HSE06 run on CsGaOBr₂ in P-4 finished: calculated band gap = 4.86 eV
DD-r2SCANH with spin-orbit coupling run on Ge₃SeS₂ in Pnma finished: calculated band gap = 1.72 eV
DD-r2SCANH with spin-orbit coupling run on CuC₄N₃ in Ima2 finished: calculated band gap = 4.96 eV
r²SCAN run on KBaAsO₄ in Pnma finished: calculated band gap = 4.95 eV
HSE06 run on PbAlI₅ in P4/n finished: calculated band gap = 2.73 eV
DD-r2SCANH with spin-orbit coupling run on defect chalcopyrite Hg₂SnSe₄ finished: calculated band gap = 1.06 eV
GW (G0W0 from PBE) run on AlBN₂ in Pm finished: calculated band gap = 2.99 eV
r²SCAN run on CsIrO4 in I41/amd finished: calculated band gap = 0.61 eV
HSE06@PBE run on ZrO2 in P42/nmc, +2% biaxial strain in the (001) plane finished: calculated band gap = 5.67 eV; vs measured: unstrained ZrO2 (tetragonal, P42/nmc): band gap 5.8 eV
DD-r2SCANH with spin-orbit coupling run on CsTlO(CO₃) in P-6 finished: calculated band gap = 2.62 eV
optB88-vdW run on kotulskite (palladium monotelluride) in P6₃/mmc, -3.6% [0001] uniaxial strain, lateral dimensions fixed finished: calculated band gap = 0.00 eV; vs measured: unstrained PdTe (NiAs type, P63/mmc): band gap 0 eV (a metal, no gap)
r2SCAN+rVV10 run on Cu₂Cr₅Se₈ in Pm finished: calculated band gap = 0.00 eV
LDA run on CuNiMnIn in P4/mmm, superlattice period 2 + 2 finished: calculated band gap = 0.00 eV
r²SCAN run on Au₉HgSn₂ in C2, biaxially strained by +3% in the (001) plane finished: calculated band gap = 0.00 eV
HSE06 run on RbLaS₂ in R-3m finished: calculated band gap = 3.31 eV; vs measured: RbLaS2 (R-3m): band gap 3.84 eV (doped, band edge in photoluminescence excitation)
r2SCAN+D4 run on MoO₃·2H₂O in Cm finished: calculated band gap = 2.27 eV
r2SCAN+U run on Na₂LiCrF₆ in P2₁/c finished: calculated band gap = 4.18 eV
r2SCANh run on tetragonal strontium tungstate finished: calculated band gap = 5.90 eV
HSE06 run on NaSbTe2 in R-3m finished: calculated band gap = 1.17 eV; vs measured: NaSbTe2 (alloy, Fm-3m): band gap 0.47 eV
r2SCAN+rVV10 run on UPd2Ge2 in I4/mmm finished: calculated band gap = 0.00 eV
HSE06 run on Rb₂KScAs₂O₆ in P-3m1 finished: calculated band gap = 4.50 eV
r2SCAN+rVV10 run on Cs₂KYCl₆ in Fm-3m finished: calculated band gap = 5.74 eV
r2SCAN+rVV10 run on SrI2 in Pnma finished: calculated band gap = 4.20 eV
r2SCAN+rVV10 run on Pb₂HgO₂Cl₂ in C2/m finished: calculated band gap = 2.60 eV